DFT results

At the PBEsol level, tantalum tungsten niobium carbide (TaWNb$_{2}$C$_{4}$) (P3m1, #156) shows a stiffness matrix element C33 of 788.8 GPa, a stiffness matrix element C44 of 100.5 GPa, a Poisson's ratio ν$_{H}$ in the Hill approximation of 0.291, an aggregate compressional wave velocity V$_{P}$ of 6.828 km s⁻¹, a speed of sound (shear waves, polycrystal) of 3.705 km s⁻¹ and a Debye temperature from elastic constants of 552.7 K.
At the vdW-DF2 level, intermetallic Cr$_{3}$MnGa$_{2}$ (P4mm, #99) shows a stiffness matrix element C33 of 217.6 GPa, a stiffness matrix element C44 of 88.27 GPa, a Poisson's ratio ν$_{H}$ in the Hill approximation of 0.281, an aggregate compressional wave velocity V$_{P}$ of 6.097 km s⁻¹, a speed of sound (shear waves, polycrystal) of 3.366 km s⁻¹ and a Debye temperature from elastic constants of 473.9 K.
At the r²SCAN level, AlB2-type zirconium boride shows a stiffness matrix element C33 of 445.7 GPa, a stiffness matrix element C44 of 256.3 GPa, a Poisson's ratio ν$_{H}$ in the Hill approximation of 0.130, an aggregate compressional wave velocity V$_{P}$ of 9.628 km s⁻¹, a speed of sound (shear waves, polycrystal) of 6.280 km s⁻¹ and a Debye temperature from elastic constants of 942.3 K. Experimentally, it has a C33 of 436 GPa (single crystal, 300 K, rectangular parallelepiped resonance), a C44 of 247.5 GPa (single crystal, 300 K), a Poisson's ratio of 0.14 (298 K) and a Debye temperature of 585 K.
At the PBEsol level, strontium bismuth oxide (Sr$_{7}$Bi$_{3}$O$_{2}$) (I4/mmm, #139) shows a stiffness matrix element C33 of 34.55 GPa, a stiffness matrix element C44 of 22.30 GPa, a Poisson's ratio ν$_{H}$ in the Hill approximation of 0.275, an aggregate compressional wave velocity V$_{P}$ of 3.225 km s⁻¹, a speed of sound (shear waves, polycrystal) of 1.798 km s⁻¹ and a Debye temperature from elastic constants of 193.0 K.
At the r2SCAN+D3(BJ) level, silicon(IV) sulfide (P4$_{2}$/nmc, #137) shows a stiffness matrix element C33 of 29.79 GPa, a stiffness matrix element C44 of 11.93 GPa and a Poisson's ratio ν$_{H}$ in the Hill approximation of 0.246.
According to optB88-vdW, body-centered cubic vanadium metal has a stiffness matrix element C33 of 266 GPa.
According to PBEsol, strontium scandium ruthenium germanide (SrScRu$_{2}$Ge$_{2}$) (P4mm, #99) has a stiffness matrix element C33 of 61.08 GPa, a stiffness matrix element C44 of 22.32 GPa, an orientationally averaged unscreened plasma frequency of 2.566 eV, an ab-plane unscreened plasma frequency of 2.605 eV, a Drude plasma frequency for light polarized along c of 2.486 eV and a ⟨ρλ⟩ (orientational average) of 23.19 10⁻¹⁶ Ω m².
According to r²SCAN, Cs$_{2}$ZrClBr$_{5}$ (I4mm, #107) has a stiffness matrix element C33 of 17.72 GPa, a stiffness matrix element C44 of 7.78 GPa, a Poisson's ratio ν$_{H}$ in the Hill approximation of 0.267, an aggregate compressional wave velocity V$_{P}$ of 2.215 km s⁻¹, a speed of sound (shear waves, polycrystal) of 1.249 km s⁻¹ and a Debye temperature from elastic constants of 125.1 K.
At the RPBE level, Sr(NO3)2 (Pa-3) shows a stiffness matrix element C33 of 24.0 GPa, a stiffness matrix element C44 of 7.7 GPa and a stiffness matrix element C66 of 7.7 GPa. In the lab, it shows a C44 of 14.6 GPa (single crystal, 293 K, ultrasonic).
At the PBEsol level, calcium aluminum phosphide (CaAl$_{2}$P$_{2}$) (P6$_{3}$/mmc, #194) shows a stiffness matrix element C33 of 132.0 GPa, a stiffness matrix element C44 of 41.47 GPa, a Poisson's ratio ν$_{H}$ in the Hill approximation of 0.231, an aggregate compressional wave velocity V$_{P}$ of 7.364 km s⁻¹, a speed of sound (shear waves, polycrystal) of 4.357 km s⁻¹ and a Debye temperature from elastic constants of 520.9 K.
According to PBE+D3, rock-salt VN (Fm-3m) has a stiffness matrix element C33 of 676 GPa, a stiffness matrix element C44 of 127 GPa and a stiffness matrix element C66 of 127 GPa. As measured, VN (cubic, Fm-3m) has a C44 of 132 GPa (epitaxial single-crystal film on MgO(001), 2.6 um thick, SAW velocity directional variation).
At the r2SCAN0 level, RTP (Pna2$_{1}$, #33) shows a stiffness matrix element C33 of 183 GPa, a stiffness matrix element C44 of 61.8 GPa and a stiffness matrix element C66 of 51.9 GPa.